Simulation summary

rVV10 run on Ge1 P1 (C2/m, no. 12) finished: atomic volume = 22.6 Å³ per atom
SevenNet-l3i5 (machine-learned potential) run on eta-AuSn₄ (Ccce, no. 68), ε_biax = +0.8% in the (010) plane finished: atomic volume = 26.5 Å³ per atom [measured: unstrained AuSn4 (Aea2): volume 24.84 Å³/atom (diffraction)]
r2SCAN run on Co3 Ir2 Ni4 (C2/m, no. 12) finished: atomic volume = 11.6 Å³ per atom
r2SCAN run on MnFeGa2 (P-1) finished: atomic volume = 14.2 Å³ per atom